First-principles data

titanium (Ti) (space group P6/mmm, hexagonal) | r²SCAN | electronic density of states near the Fermi level (within about 0.2 eV) 0.808 states/eV per atom | ⟨vF⟩ 2.160 10⁵ m/s | direction-averaged Drude plasma frequency 2.730 eV | ωp (basal plane) 2.695 eV | c-axis unscreened plasma energy 2.798 eV | directionally averaged resistivity–mean free path product 19.51 10⁻¹⁶ Ω m² [measured: Ti (P63/mmc): plasma energy 2.52 eV (Drude fit by eye to infrared optical constants)]
IrPtNiAl3 (space group P4mm, tetragonal) | GGA-PBEsol | electronic density of states near the Fermi level (within about 0.2 eV) 0.314 states/eV per atom | Hill shear modulus 75.13 GPa | polycrystalline Young's modulus (Hill) 200.9 GPa | elastic stiffness constant C11 287.5 GPa | elastic stiffness constant C12 151.3 GPa | elastic stiffness constant C13 186.6 GPa
hcp Zn (space group P63/mmc), at 5 GPa | GGA-PBEsol | electronic density of states near the Fermi level (within about 0.2 eV) 0.171 states/eV per atom | ⟨vF⟩ 14.97 10⁵ m/s | direction-averaged Drude plasma frequency 9.386 eV | ωp (basal plane) 8.565 eV | c-axis unscreened plasma energy 10.84 eV | directionally averaged resistivity–mean free path product 8.987 10⁻¹⁶ Ω m² [measured: Zn (P63/mmc) at ambient pressure: plasma energy 10.01 eV, plasma energy 10 eV]
PbGe7 (space group Pmm2) | GFN1-xTB (tight binding) | electronic density of states near the Fermi level (within about 0.2 eV) 0.051 states/eV per atom | Hill shear modulus 26.53 GPa | polycrystalline Young's modulus (Hill) 69.86 GPa | Poisson's ratio (Voigt–Reuss–Hill average) 0.317 | polycrystalline longitudinal sound velocity 4.171 km s⁻¹ | polycrystalline transverse sound velocity 2.160 km s⁻¹
AgAl (space group P3m1, trigonal), using the AgIn cell parameters | GGA-PBEsol (remark: doubtful) | electronic density of states near the Fermi level (within about 0.2 eV) 0.381 states/eV per atom | ⟨vF⟩ 8.170 10⁵ m/s
anti-NiAs-type niobium nitride, +2% equibiaxial strain in (0001), other strain components zero | GGA-PBE | electronic density of states near the Fermi level (within about 0.2 eV) 0.229 states/eV per atom | ⟨vF⟩ 4.452 10⁵ m/s | strain energy Es 19.40 meV per atom | average in-plane stress (σxx + σyy)/2 (tensile > 0) 14.39 GPa
HfZrCN (space group P3m1, trigonal) | GGA-PBE | electronic density of states near the Fermi level (within about 0.2 eV) 0.313 states/eV per atom | ⟨vF⟩ 5.174 10⁵ m/s
antiperovskite Sc3InC | PBEsol+SOC (remark: doubtful) | electronic density of states near the Fermi level (within about 0.2 eV) 0.156 states/eV per atom
Pb2AsVO6 (space group Amm2, orthorhombic), using the Pb2SbVO6 cell parameters | SCAN (remark: doubtful) | electronic density of states near the Fermi level (within about 0.2 eV) 0.215 states/eV per atom
hafnium ditelluride (HfTe2), two-dimensional crystal, bilayer, parallel stacking, Te over Te | LDA | electronic density of states near the Fermi level (within about 0.2 eV) 0.274 states/eV per atom
NaHg2 (space group P6/mmm, hexagonal) | LDA | electronic density of states near the Fermi level (within about 0.2 eV) 0.301 states/eV per atom | ⟨vF⟩ 10.33 10⁵ m/s
BV2 (space group P-3m1, trigonal), using the CV2 cell parameters | GGA-PBE | electronic density of states near the Fermi level (within about 0.2 eV) 0.714 states/eV per atom | ⟨vF⟩ 3.273 10⁵ m/s
D022 titanium trialuminide | r²SCAN | electronic density of states near the Fermi level (within about 0.2 eV) 0.404 states/eV per atom | ⟨vF⟩ 5.002 10⁵ m/s
tungsten (W) | GGA-PBEsol | electronic density of states near the Fermi level (within about 0.2 eV) 0.450 states/eV per atom | ⟨vF⟩ 8.213 10⁵ m/s | Hill shear modulus 157.8 GPa | polycrystalline Young's modulus (Hill) 407.6 GPa | elastic stiffness constant C11 548.6 GPa | elastic stiffness constant C12 215.8 GPa [measured: shear modulus 152 GPa (bcc), Young's modulus 411 GPa (fiber), C11 501 GPa (bcc, single crystal, 298 K), C12 204.53 GPa (bcc, single crystal, 300 K)]
W2MoSi6 (space group C2/m, monoclinic), (1 0 0) surface, 15.6 Å slab | r2SCAN+SOC | electronic density of states near the Fermi level (within about 0.2 eV) 0.250 states/eV per atom
beta′-MgAg | PBEsol+D3(BJ) | electronic density of states near the Fermi level (within about 0.2 eV) 0.274 states/eV per atom | ⟨vF⟩ 12.81 10⁵ m/s
B2 RuGa, +2% equibiaxial strain in (110), other strain components zero | LDA | electronic density of states near the Fermi level (within about 0.2 eV) 0.929 states/eV per atom | ⟨vF⟩ 4.664 10⁵ m/s | direction-averaged Drude plasma frequency 7.486 eV | directionally averaged resistivity–mean free path product 5.689 10⁻¹⁶ Ω m² | strain energy Es 17.02 meV per atom | average in-plane stress (σxx + σyy)/2 (tensile > 0) 10.01 GPa
Ni4GeSi3 (space group R3, rhombohedral), ε_biax = -1.5% in the (10-10) plane | GGA-PBE | electronic density of states near the Fermi level (within about 0.2 eV) 0.353 states/eV per atom | strain energy Es 3.887 meV per atom | average in-plane stress (σxx + σyy)/2 (tensile > 0) -3.328 GPa
BaNi2P2 (space group I4/mmm, tetragonal) | GGA-PBE | electronic density of states near the Fermi level (within about 0.2 eV) 0.743 states/eV per atom
TiCu2Al (space group Fm-3m) | LDA | electronic density of states near the Fermi level (within about 0.2 eV) 0.419 states/eV per atom | ⟨vF⟩ 4.965 10⁵ m/s
fluorite-type lutetium dihydride (space group Fm-3m, cubic) | revPBE | electronic density of states near the Fermi level (within about 0.2 eV) 0.196 states/eV per atom | ⟨vF⟩ 7.164 10⁵ m/s
RhCuAl2 (space group P4/mmm, tetragonal) | r²SCAN | electronic density of states near the Fermi level (within about 0.2 eV) 0.279 states/eV per atom | ⟨vF⟩ 7.431 10⁵ m/s | direction-averaged Drude plasma frequency 6.115 eV | ωp (basal plane) 5.527 eV | c-axis unscreened plasma energy 7.147 eV | directionally averaged resistivity–mean free path product 11.58 10⁻¹⁶ Ω m²
AlB2-type titanium diboride (space group P6/mmm, hexagonal), under uniaxial strain of -2.4% in the [1-100] direction | GGA-PBE | electronic density of states near the Fermi level (within about 0.2 eV) 0.122 states/eV per atom
sodium iron arsenide (NaFeAs) (space group P4/nmm, tetragonal), (1 0 0) surface, 7.7 Å slab | LDA (remark: doubtful) | electronic density of states near the Fermi level (within about 0.2 eV) 1.214 states/eV per atom